Simulation summary

HSE06 gives BiCuPdS3 (P212121) a computed least direct gap of 1.33 eV, a computed band gap with spin-orbit coupling of 1.13 eV and a computed least direct gap with spin-orbit coupling of 1.15 eV.
HSE06 gives Lu3IrO7 (P21/m) a computed least direct gap of 1.84 eV.
HSE06 gives PuOCl2 (Immm) a computed least direct gap of 3.03 eV.
HSE06 gives Sr3RuO6 (P1) a computed least direct gap of 0.55 eV.
HSE06 predicts that Lu2Sn2O7 (Imma) has a computed least direct gap of 3.91 eV, a density of 8.42 g/cm³ and an energy above competing phases of 90 meV/atom.
HSE06 predicts that MgWN2 (P-6m2) has a computed least direct gap of 2.40 eV and a computed band gap with spin-orbit coupling of 1.44 eV.
HSE06 predicts that C16H28Cl2N4NiO8 (P-1) has a computed least direct gap of 4.86 eV and a computed band gap with spin-orbit coupling of 4.83 eV.
HSE06 predicts that Na2NiZr(P2O7)2 (P1) has a computed least direct gap of 5.61 eV.
HSE06 predicts that Na2Ni(SeO4)2 (P-1) has a computed least direct gap of 4.86 eV.
HSE06 gives RbAs (P212121) a computed least direct gap of 1.29 eV.
HSE06 predicts that LiNbO2F2 (P21/c) has a computed least direct gap of 5.18 eV and a computed band gap with spin-orbit coupling of 5.09 eV.
HSE06 predicts that CsBaScBr6 (P-31c) has a computed least direct gap of 4.93 eV and a computed band gap with spin-orbit coupling of 4.83 eV.
HSE06 gives Cd4Te3S (Pmm2) a computed least direct gap of 1.35 eV.
r2SCAN+rVV10 predicts that Tl3Ca2UTe6 (C2/m) has a computed least direct gap of 0.63 eV and a computed band gap with spin-orbit coupling of 0.62 eV.
r²SCAN predicts that Mg2CdO3 (P-3m1) has a computed least direct gap of 2.84 eV.
r²SCAN gives Na3Mg2NpS6 (C2/m) a computed least direct gap of 0.91 eV and a computed band gap with spin-orbit coupling of 0.66 eV.
HSE06 gives K2GeOS2 (C2/m) a computed least direct gap of 4.19 eV and a computed band gap with spin-orbit coupling of 4.08 eV.
In the lab, CdZn3O4 (alloy, P63mc) shows a band gap of 2.46 eV (film, near-band-edge luminescence). HSE06 gives CdZn3O4 (P3m1) a computed least direct gap of 1.70 eV and a computed band gap with spin-orbit coupling of 1.70 eV.
r²SCAN gives Cu2TiS3 (Cmc21) a computed least direct gap of 0.47 eV.
HSE06 predicts that Fr2OsO3 (P63/mmc) has a computed least direct gap of 3.20 eV.
HSE06 predicts that NH4FeBP2O8(OH) (P21/c) has a computed least direct gap of 4.17 eV.
HSE06 predicts that C18H20N4O4 (P1) has a computed least direct gap of 3.10 eV and a computed band gap with spin-orbit coupling of 2.94 eV.
HSE06 predicts that PtSn3S8 (R-3m) has a computed least direct gap of 2.00 eV, a computed band gap with spin-orbit coupling of 1.91 eV and a computed least direct gap with spin-orbit coupling of 1.96 eV.
HSE06 gives PtGeS (P213) a computed least direct gap of 1.92 eV, a computed band gap with spin-orbit coupling of 1.52 eV and a computed least direct gap with spin-orbit coupling of 1.88 eV.
r²SCAN predicts that K3Ge2Nb3O13 (P-62m) has a computed least direct gap of 3.01 eV.
HSE06 predicts that Rb3Ag3MgCl8 (R-3m) has a computed least direct gap of 4.41 eV and a computed band gap with spin-orbit coupling of 4.27 eV.
When CuGaSeS (I-42d) is measured, the optical gap is 1.92 eV (absorption). HSE06 predicts that CuGaSeS (I212121) has a computed least direct gap of 1.75 eV, a density of 4.95 g/cm³ and an energy above competing phases of 9 meV/atom.
HSE06 predicts that KCdAsBr6 (P312) has a computed least direct gap of 3.80 eV, a computed band gap with spin-orbit coupling of 3.64 eV and a computed least direct gap with spin-orbit coupling of 3.66 eV.
HSE06 predicts that K2NaMnBr5 (Cmc21) has a computed least direct gap of 4.80 eV.
HSE06 gives Ni5CrO4(BO3)2 (Pmc21) a computed least direct gap of 1.26 eV.
HSE06 gives Cs2GdScS4 (P-3m1) a computed least direct gap of 2.87 eV.
HSE06 predicts that cristobalite-type BPO4 has a computed least direct gap of 9.93 eV.